Calculated properties

Formula & Symmetry & Theory & Formation enthalpy [eV/atom] & expt. \\
\hline
Zr3Mo3N4 & R32 & DFT-r2SCAN & -0.96 & - \\
rock-salt cobalt monoxide & Fm-3m & MS2 & -0.83 & formation enthalpy -237.9 kJ/mol \\